DFT results

Ba4CuAgO8 (space group Cmmm) was studied in OFR2, where its DOS within ~0.4 eV of EF equals 0.597 states/eV per atom.

D023 HfAl3 was studied in r2SCAN+D3, where its E_form equals -0.45 eV atom⁻¹. In experiments on it, the formation enthalpy is -148 kJ/mol (powder, 300 K, high-temperature direct drop calorimetry).

CsK2Cu3As2 (space group R-3m) (at 4 GPa) was studied in EV93 (remark: doubtful), where its average electronic part of the relative permittivity equals 8.270 and its long-wavelength index of refraction (isotropic average) equals 2.876.

Within r2SCAN, YAgMo2O8 (space group I-4m2) is found to have a convex hull distance ΔE_hull of 39 meV atom⁻¹, a cohesive energy Ec of 5.70 eV atom⁻¹ and a ρ of 4.86 g/cm^3.